Simulation summary

According to r2SCAN, orthorhombic MgSiN2 has an average electron effective mass of 0.37 mₑ.

According to r2SCAN, SrB4O7 in C2 has a mean atomic volume of 8 Å³ per atom. In the lab, SrB4O7 (Pmn21) shows a volume of 8.42 Å³/atom (diffraction).